DFT results

Q: What does B3LYP give for beta-B$_3$Si?
A: The calculated largest spacing between adjacent energy levels near the Fermi level is 2.604 eV and the calculated energy gap between occupied and unoccupied states is 2.604 eV.
In experiments on B3Si (Imma), the band gap is 2.0 eV (diffuse reflectance).

Q: What does r²SCAN give for Zn$_2$Ge$_2$AsP$_3$ (#5)?
A: The 44 component of the elastic stiffness tensor in Voigt notation is 65.9 GPa, the 55 component of the elastic stiffness tensor in Voigt notation is 47.0 GPa, the 66 component of the elastic stiffness tensor in Voigt notation is 67.3 GPa, the 15 component of the elastic stiffness tensor in Voigt notation is -15.4 GPa, the 25 component of the elastic stiffness tensor in Voigt notation is 0.9 GPa and the 35 component of the elastic stiffness tensor in Voigt notation is 14.8 GPa.

Q: What does r²SCAN give for Ba2PdAu4Ga3 (P-4m2)?
A: The DOS at the Fermi level is 0.43 per eV per atom.

Q: What does r²SCAN give for a (10$\bar{1}$0)-oriented surface of HfAuAl (#189) (11.7-Å-thick slab)?
A: The surface formation energy is 2.08 J m-2.

Task: estimate the r²SCAN result for ZrPd$_9$Al$_2$ (#123).
Answer: 450 nm reflectance 63 %, 550 nm reflectance 63 %, 633 nm reflectance 59 % and 650 nm reflectance 58 %

Task: estimate the r²SCAN result for LaScPd (#129).
Answer: DOS at the Fermi level 1.09 per eV per atom

Q: What does PET-OMAD-S+D3(BJ) (machine-learned potential) give for cubic indium nitride (biaxial ε$_∥$ = +1.2%, (001) plane)?
A: The κ$_l$,avg (300 K) is 100.6 W m-1 K-1, the κ$_L$ (⊥ c, 300 K) is 101.0 W m-1 K-1, the κ$_{ph}$ ∥ c at 300 K is 99.80 W m-1 K-1 and the κ$_l$,avg (300 K, no isotope scattering) is 101.6 W m-1 K-1.
In the lab, unstrained InN (P63mc) shows a thermal conductivity of 1.2 W/(cm K) and a thermal conductivity of 120 W/(m K) (295 K).

Task: estimate the HSE result for Pd3Se2 (R32) (at 5 GPa).
Answer: lowest zone-centre optic mode frequency (negative when imaginary) 122.6 cm⁻¹

Task: estimate the GGA-PBEsol result for K$_2$Li$_2$PtO$_4$ (#12) (uniaxial [001] strain of +1%, laterally clamped).
Answer: calculated band gap 1.24 eV

Q: What does r²SCAN give for SrMgPt$_2$In (#119)?
A: The free-carrier plasma frequency is 5.25 eV, the RMS Fermi velocity is 7.76 ×10⁵ m/s, the ρλ is 14.5 ×10⁻¹⁶ Ω m², the lowest plasma frequency ω$_p$ is 4.91 eV, the maximum Drude plasma frequency is 5.88 eV and the ρλ along the most favorable axis is 12.9 ×10⁻¹⁶ Ω m².

Q: What does r²SCAN give for DyPd₂Ge₂ (I4/mmm)?
A: The λ$_{ep}$ is 0.53, the partial λ of the lowest three phonon branches relative to λ$_{tot}$ is 43 %, the superconducting T$_c$ without 4f moments is 1.1 K, the T$_c$ (anisotropic gap, no 4f moments) is 1.1 K, the T$_c$ (McMillan, no 4f moments) is 1.2 K and the superconducting transition temperature from the Allen–Dynes equation without 4f moments is 1.2 K.

Q: What does HSE give for a Be$_{B}$ center in Sr$_6$YAl(BO$_3$)$_6$ (#148) (remark: further charges may be stable)?
A: The ε(+1/−1) − E$_v$ is 1.35 eV and the E$_c$ − ε(+1/−1) is 5.47 eV.